Computed values

formula & symmetry & system & method & result & expt. \\
\hline
orpiment (diarsenic trisulfide) & #14 & - & r2SCAN+rVV10 & E_f -0.2 eV/atom & formation enthalpy -91.61 kJ/mol (298 K, fluorine bomb calorimetry) \\
V4ZnGeC2 & #187 & - & r²SCAN & atomic volume 12 Å3/atom & - \\
La2Rh4ZnSb3 & #115 & - & r²SCAN & E_f -0.9 eV/atom & - \\
(231)-oriented InVMoF6 surface & #46 & - & r²SCAN & surface energy per unit area 0.5 J m-2 & - \\
Ba2InNbO6 & Fm-3m & - & r2SCANh & static εr 28 & Ba(In0.5Nb0.5)O3 (alloy): static permittivity 39 (ceramic, microwave frequency) \\
NaC3H2O3N3·H2O & #2 & - & r2SCAN+rVV10 & average net Bader charge per Na atom 0.90 e; average net Bader charge per C atom 1.97 e; average net Bader charge per O atom -1.28 e; average net Bader charge per N atom -1.33 e; average net Bader charge per H atom 0.58 e & - \\
thallium(I) orthophosphate & #173 & - & r2SCAN shifted to the HSE06 gap & n(E ⊥ c) at 589 nm 2.15; refractive index at 589 nm for light polarized along c 2.21 & - \\
rhodium diarsenide & #14 & - & r²SCAN & elastic modulus c11 273 GPa; elastic modulus c12 73.0 GPa; elastic modulus c13 81.3 GPa; elastic modulus c22 338 GPa; elastic modulus c23 69.1 GPa; elastic modulus c33 278 GPa & - \\
SrAu3Ga3 & #59 & - & r²SCAN & elastic modulus c11 134 GPa; elastic modulus c12 76.8 GPa; elastic modulus c13 57.2 GPa; elastic modulus c22 95.8 GPa; elastic modulus c23 52.5 GPa; elastic modulus c33 136 GPa & - \\
CsCrSb2S7 & #5 & parallel spins & TASK & largest local magnetic moment (spin contribution) 2.949 μB & - \\
antimony oxysulfide & #36 & - & HSE & computed bandgap in the monolayer limit 1.90 eV & - \\
(01-12)-oriented delafossite copper scandium oxide surface & #166 & O termination above CuSc & r²SCAN & average surface stress (fxx + fyy)/2 (positive in tension) 0.5 N/m & - \\
ScHfZr6 & #187 & Mo_Zr defect (site 1 of 2), on 1 of 18 sublattice sites & GGA-PBEsol & DOS within ~0.4 eV of EF 1.062 states/eV per atom & - \\
Nb4Rh5In & P4/mmm & - & r²SCAN & zz component of the In electric-field-gradient tensor in its principal axis system -3.32 ×10²¹ V/m²; ηQ(In) 0.00; In quadrupolar coupling magnitude 61.9 MHz; highest-frequency In NQR line 10.3 MHz & - \\
InGa3AsBi3 & #38 & - & GGA-PBEsol & atomic volume 31 Å3/atom & - \\
CaGe(PO4)2 & #15 & - & r²SCAN & ΔE_hull 0.0 meV atom⁻¹; cohesive energy Ec 5.48 eV/atom; D_calc 3.63 g/cm3 & - \\